1. cubic CTi, (110) biaxial strain, ε = +0.8%: r2SCAN volume 10 Å³ per atom; vs lab value: unstrained CTi (Fm-3m): volume 10.13 Å³/atom (diffraction)
2. layered LiO₂Rh, uniaxial [112̄0] strain of -0.8%: PET-OMat-S (machine-learned potential) lowest optical phonon at the zone centre (negative if imaginary) 140.0 cm⁻¹
3. AgCa in P4/mmm: PET-OMAD-S (machine-learned potential) (remark: doubtful: the cell and its end members may not have kept one structure) energy of mixing from Ca and Ag in the Fm-3m structure -290.3 meV/atom
4. ordered Ga₀.₅Al₀.₅N in P3m1: PET-OMAD-S (machine-learned potential) volume 11 Å³ per atom
5. Br₆Cs₂Ru in Fm3̄m: r2SCAN+rVV10 magnetic moment 0.0 μB per atom
6. CaHgO₂ in R3̄m, Na incorporated on the Ca sublattice: the study of a defect (r2SCAN, against HSE06's band edges, with one trapped carrier's self-interaction removed) defect's formation energy in mid-gap, under the growth that favours it 0.79 eV
7. ordered Mg₀.₆Zn₀.₄O in I4/mmm: an optimally tuned hybrid (PBE-based) tuned share of exact exchange at short range 32.3 %, spread of the Wannier function that it's tuned on 0.90 Å²
8. AuLi₁₅Lu₁₆O₃₂ in Cm: HSE06 volume 12 Å³ per atom
9. As₂Ni₃Pd₃Si in P6̄2m: r2SCAN magnetic moment 0.0 μB per atom
10. brucite (H₂MgO₂), at 6 GPa: GW (G0W0 from PBE) calculated smallest direct gap 8.109 eV
11. α-Cl₂Zn: r2SCAN+rVV10 (remark: without LO-TO splitting) highest zone-center phonon 307 cm⁻¹
12. Br₅KSn₂ in I4/mcm: r2SCAN+rVV10 volume 31 Å³ per atom
13. AsCaLi in P6₃/mmc: r2SCAN+rVV10 volume 20 Å³ per atom
14. Ba₂HO₃Sc in I4mm: r2SCAN+rVV10 density 5.29 g/cm³, energy above competing phases 11 meV/atom, cohesive energy 5.65 eV/atom
15. Ca₂CoFeO₆ in P2₁/c: r2SCAN+U density 4.54 g/cm³, energy above competing phases 52 meV/atom, states at Fermi level 0.02 per eV per atom
16. Na₂O₂ in Pa3̄: HSE06 calculated least direct gap 4.72 eV
17. AlB₂BiO₆ in R3̄c: r2SCAN density 5.75 g/cm³, energy above competing phases 12 meV/atom, cohesive energy 6.00 eV/atom
18. MoSiTi in I4₁md: r2SCAN lowest optical phonon at the zone centre (negative if imaginary) -114.4 cm⁻¹
19. β-Mg₂Si, -2.4% biaxial strain in (001), no Poisson relaxation: PBEsol mean distance to the nearest neighbour 2.693 Å, shortest distance from Si to its first shell of neighbours 2.693 Å, longest distance from Si to its first shell of neighbours 2.693 Å
20. CuMn₃P₂ in P4̄m2: r2SCAN formation energy -0.4 eV per atom
21. BiCsRb₂ in Fm3̄m: r2SCAN+rVV10 volume 45 Å³ per atom
22. AlCuHgSe₃ in Cm: r2SCAN electron effective mass 0.09 electron masses
23. Ca₃Li in Pm3̄m: PBE (remark: doubtful: the cell and its end members may not have kept one structure) energy of mixing from Ca and Li in the Fm-3m structure 56.59 meV/atom
24. Li₃O₄V in P6₃mc: r2SCAN (remark: without LO-TO splitting) highest zone-center phonon 844 cm⁻¹; vs lab value: Li3O4V (Pmn21): highest zone-centre phonon 884 cm⁻¹ (powder, infrared absorption)